First-principles data

compound & space group & case & theory & remark & result & lab value \\
\hline
ordered Sn$_{0.8}$Ge$_{0.2}$Te$_{0.8}$Se$_{0.2}$ & R3m & - & DFT-HSE06 & - & theoretical min. direct gap 0.45 eV & - \\
Ba$_4$Cl$_2$Ge$_3$S$_9$ & P6$_3$ & - & optB88-vdW & - & theoretical min. direct gap 2.39 eV & band gap = 2.91 eV (hexagonal) \\
LaBiO2S & Cmcm & - & DFT-HSE06 & - & theoretical min. direct gap 3.43 eV; theoretical E$_{gap}$ with SO coupling 3.03 eV; density ρ 7.45 g/cc; energy relative to competing phases 65 meV per atom & - \\
xenotime-type lutetium phosphate & - & - & B3LYP & - & theoretical min. direct gap 8.15 eV & band gap = 8.27 eV (approximate) \\
C$_{12}$H$_7$NO$_3$ & P-1 & - & DFT-HSE06 & - & theoretical min. direct gap 2.95 eV; theoretical E$_{gap}$ with SO coupling 2.87 eV & - \\
BaZrO$_3$ (barium zirconate) & R-3 & - & DFT-r2SCAN & - & theoretical min. direct gap 5.03 eV & BaZrO3 (cubic perovskite, Pm-3m): smallest direct gap = 5.3 eV (Gamma-Gamma) \\
CaGeF & R-3m & - & DFT-HSE06 & - & theoretical min. direct gap 2.04 eV; theoretical E$_{gap}$ with SO coupling 1.75 eV & - \\
B$_6$Na$_3$O$_{13}$V & P2$_1$2$_1$2$_1$ & on the r2SCAN structure & DD-r2SCANH & - & theoretical min. direct gap 7.49 eV & - \\
C$_{18}$H$_{22}$Cl$_4$N$_{10}$O$_3$Re$_2$ & C2/m & - & DFT-HSE06 & - & theoretical min. direct gap 2.67 eV; theoretical E$_{gap}$ with SO coupling 2.56 eV; theoretical direct band gap with SOC 2.59 eV & - \\
BiO$_4$Ru & Cmcm & - & DFT-HSE06 & - & theoretical min. direct gap 2.12 eV & - \\
CuHfKS$_3$ & Cmcm & - & DFT-HSE06 & - & theoretical min. direct gap 1.68 eV; theoretical E$_{gap}$ with SO coupling 1.64 eV & band gap = 1.7 eV (powder, diffuse reflectance), optical gap = 1.7 eV (roughly, at an unstated temperature, by diffuse reflectance, on a powder) \\
HoK$_2$O$_6$Pu & Fm-3m & - & DFT-HSE06 & 4f levels left out & theoretical min. direct gap 3.18 eV & - \\
C$_6$GdN$_9$ & Cmcm & - & DFT-HSE06 & - & theoretical min. direct gap 4.74 eV & - \\
rocksalt rubidium iodide & - & - & DFT-HSE06 & - & theoretical min. direct gap 4.93 eV; theoretical E$_{gap}$ with SO coupling 4.59 eV; theoretical direct band gap with SOC 4.59 eV & band gap = 6.1 eV (rocksalt), band gap = 5.8 eV \\
ZnH$_4$C$_4$O$_4$ (zinc succinate) & C2/c & - & DFT-HSE06 & - & theoretical min. direct gap 6.97 eV; theoretical E$_{gap}$ with SO coupling 6.90 eV & - \\
C$_{12}$H$_{16}$CoN$_2$O$_8$ & Imm2 & - & DFT-HSE06 & - & theoretical min. direct gap 3.51 eV & - \\
C$_{11}$H$_{10}$BrN$_3$O & P-1 & - & DFT-HSE06 & - & theoretical min. direct gap 4.35 eV; theoretical E$_{gap}$ with SO coupling 4.34 eV & - \\
ordered Cd$_{0.2}$Zn$_{0.8}$Te$_{0.8}$S$_{0.2}$ & Imm2 & - & DFT-HSE06 & - & theoretical min. direct gap 2.02 eV; theoretical E$_{gap}$ with SO coupling 1.79 eV; theoretical direct band gap with SOC 1.79 eV & - \\
AsCs$_3$Te$_4$ & Pnma & - & r2SCANh & - & theoretical min. direct gap 1.40 eV; density ρ 4.34 g/cc; energy relative to competing phases 32 meV per atom & - \\
Ba$_3$F$_2$Te$_2$ & C2/m & - & r2SCAN+rVV10 & - & theoretical min. direct gap 2.47 eV; theoretical E$_{gap}$ with SO coupling 2.05 eV & - \\
MnO$_5$RhZr & Cc & - & r2SCAN+U & - & theoretical min. direct gap 0.32 eV & - \\
Sr4GeSiB4O14 & P-4 & - & DFT-HSE06 & - & theoretical min. direct gap 6.50 eV & - \\
Mg$_9$O$_{24}$V$_{10}$ & P-1 & - & r2SCAN+U & - & theoretical min. direct gap 0.72 eV & - \\
ClCsI$_2$Pb & P4/mmm & - & DFT-HSE06 & - & theoretical min. direct gap 1.87 eV; theoretical E$_{gap}$ with SO coupling 0.69 eV; theoretical direct band gap with SOC 0.69 eV & - \\
Ag$_4$O$_5$W & Cmcm & - & DFT-HSE06 & - & theoretical min. direct gap 2.13 eV; theoretical E$_{gap}$ with SO coupling 2.10 eV; density ρ 5.44 g/cc; energy relative to competing phases 82 meV per atom & - \\
K$_2$Na$_3$P$_3$Si & Pnma & - & DFT-HSE06 & - & theoretical min. direct gap 1.56 eV; theoretical E$_{gap}$ with SO coupling 1.52 eV & - \\
vimsite (calcium metaborate dihydrate) & - & - & DFT-HSE06 & - & theoretical min. direct gap 7.76 eV; theoretical E$_{gap}$ with SO coupling 7.59 eV & - \\
Ba4Sb2SiSe11 & Cmc21 & - & DFT-HSE06 & - & theoretical min. direct gap 1.78 eV; theoretical E$_{gap}$ with SO coupling 1.72 eV & band gap = 1.43 eV (orthorhombic) \\
C$_{16}$H$_{16}$N$_2$O$_4$Zn & P2/c & - & DFT-HSE06 & - & theoretical min. direct gap 3.61 eV; theoretical E$_{gap}$ with SO coupling 3.60 eV & - \\
AgTe$_2$Y & P3m1 & - & r2SCAN+rVV10 & - & theoretical min. direct gap 1.96 eV; theoretical E$_{gap}$ with SO coupling 1.07 eV & - \\
SSeTlY & P6$_3$mc & - & DFT-HSE06 & - & theoretical min. direct gap 3.11 eV; theoretical E$_{gap}$ with SO coupling 1.68 eV; theoretical direct band gap with SOC 2.98 eV & - \\
Co$_2$TiO$_4$ (cobalt orthotitanate) & Imma & - & GW (G0W0 from r2SCAN) & - & theoretical min. direct gap 1.76 eV; theoretical E$_{gap}$ with SO coupling 1.47 eV; magnitude of the valence-band-edge exchange splitting 0.05 eV; energy separation between the spin-up and spin-down conduction band minima 0.14 eV; renormalisation factor Z at the valence-band maximum 0.63; renormalisation factor Z at the conduction-band minimum 0.68 & - \\